Q: What does r²SCAN give for MnTaB<sub>3</sub> [Cmcm]?
A: The single-crystal elastic constant C44 is 216 GPa, the single-crystal elastic constant C55 is 244 GPa and the single-crystal elastic constant C66 is 220 GPa.

Q: What does r2SCAN+rVV10 give for C<sub>12</sub>H<sub>30</sub>Cl<sub>3</sub>CoN<sub>6</sub> [R-3]?
A: The effective mass of electrons is 31.00 m_0.

Task: estimate the HSEsol result for CuRhMg<sub>4</sub> [I422].
Answer: D(E) averaged from about 0.2 eV below to about 0.2 eV above E<sub>F</sub> 0.184 states/eV per atom

Task: estimate the r²SCAN result for Al<sub>2</sub>Y<sub>2</sub>La [P4/mbm].
Answer: CIELAB lightness 75, a* value 1, yellowness (b*) 0.00 and C*<sub>ab</sub> 1

Task: estimate the r2SCAN+rVV10 result for NpHI2 [Cm].
Answer: in-plane conduction-band effective mass 3.4 m_0, DOS effective mass m<sub>d</sub>* of the conduction band 2.1 m_0, effective density of states for electrons at room temperature 7.5e+19 cm^-3, energy offset of the next same-spin conduction band 0.07 eV, hole effective mass 18 m_0 and effective mass of holes within the layers 12 m_0

Q: What does GGA-PBEsol give for Al<sub>2</sub>GaBN<sub>4</sub> [Pm]?
A: The bulk modulus B<sub>0</sub> is 222 GPa.

Q: What does r²SCAN give for Sn<sub>2</sub>AgPtBa [P4/nmm]?
A: The V<sub>zz</sub>(Ba) is 4.73 ×10²¹ V/m², the EFG asymmetry parameter η at the Ba site is 0.00, the magnitude of C<sub>Q</sub>(Ba) is 27.0 MHz and the highest NQR transition frequency for Ba is 13.5 MHz.

Q: What does r²SCAN give for the BeHgSe<sub>2</sub> (101) surface [I-42d] (top layer a half-occupied layer of Se, then Hg)?
A: The E − E<sub>VBM</sub> of occupied surface states is 0.65 eV and the mean tensile surface stress (τ<sub>11</sub> + τ<sub>22</sub>)/2 is 0.0 N/m.

Task: estimate the r2SCAN with HSE06 band edges result for an Al antisite on the Ca site in Al<sub>2</sub>Ca<sub>3</sub>O<sub>6</sub> [I4/mmm] (2a site at (0, 0, 0)).
Answer: transition level ε(+/0) measured from the VBM 3.70 eV and transition level ε(+/0) measured down from the CBM 0.50 eV

Q: What does r2SCAN+U give for MgNiPt2O6 [Cmmm] (at 600 K)?
A: The a-axis lattice thermal conductivity of a single 100 nm grain is 7.0 W/m-K, the lattice thermal conductivity along the b axis within a single 100 nm grain is 5.6 W/m-K and the phonon thermal conductivity in the c direction inside one 100 nm grain is 11 W/m-K.

Q: What does r²SCAN give for SrAgRu2O8 [C2/m]?
A: The T<sub>Curie</sub> is 92 K, the magnetic ordering temperature in the mean-field approximation is 119 K, the Curie-Weiss temperature θ<sub>CW</sub> is 119 K and the width of the magnon spectrum is 60 meV.

Q: What does optB88-vdW give for the Al<sub>2</sub>Sr<sub>3</sub>Ge<sub>4</sub> (110) surface [C2/m] (7.9-Å-thick slab)?
A: The calculated E<sub>gap</sub> is 0.00 eV.

Task: estimate the GGA-PBEsol result for Pd<sub>2</sub>ScSb [Fm-3m].
Answer: formation energy from the elements -0.85 eV atom⁻¹

Q: What does SevenNet-l3i5 (machine-learned potential) give for FeO [Cmcm] (remark: doubtful: it relaxed to a cell whose proportions differ from the given one's by over 8%)?
A: The V/N is 12.4 Å³ per atom.
When FeO (R-3m) is measured, the volume is 10.05 Å³/atom (10 K, diffraction).

Q: What does r²SCAN give for the Ti<sub>4</sub>C<sub>2</sub>ON (01-18) surface [R-3m]?
A: The work function φ is 3.04 eV.

Q: What does r2SCAN+rVV10 shifted to the HSE06 gap give for ordered GeSe<sub>0.25</sub>S<sub>0.75</sub> [Pm]?
A: The calculated optical absorption onset relative to E<sub>g</sub> is 0.07 eV, the lowest photon energy with direct absorption coefficient α<sub>dir</sub> ≥ 10 μm⁻¹ is 1.68 eV and the ideal solar cell efficiency η (thickness L = 0.5 μm, direct absorption) is 30.1 %.

Task: estimate the r²SCAN result for PdRh<sub>2</sub>Mg<sub>6</sub> [P-3m1].
Answer: formation energy from the elements -0.44 eV atom⁻¹

Q: What does r2SCAN with HSE06 band edges give for a missing Zn atom in wurtz-stannite ZnCu<sub>2</sub>SiS<sub>4</sub> (remark: further charges may be stable)?
A: The transition level ε(−/2−) measured from the VBM is 0.44 eV and the transition level ε(−/2−) measured down from the CBM is 2.23 eV.

Task: estimate the r2SCAN+rVV10 result for C15H16N2O5S [P-1].
Answer: m<sub>h</sub>* at 23° from [1−11] 23 m_0 and m<sub>h</sub>* at 24° from [110] 42 m_0

Q: What does r²SCAN give for IrZrMg<sub>2</sub> [F-43m]?
A: The inverse volume compressibility is 116 GPa.

Task: estimate the r2SCAN+rVV10 result for SnZnBa<sub>2</sub>Se<sub>5</sub> [Cmc2<sub>1</sub>].
Answer: formation energy from the elements -1.39 eV atom⁻¹

Q: What does r²SCAN give for Yb2AlSbO6 [I4/m]?
A: The V/N is 11.3 Å³ per atom.

Task: estimate the HSE result for trigonal TlScGeBr6 [#149].
Answer: calculated lowest direct bandgap 3.62 eV, calculated band gap with SOC 3.37 eV and calculated E<sub>g</sub>^dir (with SOC) 3.55 eV

Task: estimate the r²SCAN result for Au<sub>2</sub>Ta<sub>3</sub> [I4/mmm].
Answer: formation energy from the elements -0.17 eV atom⁻¹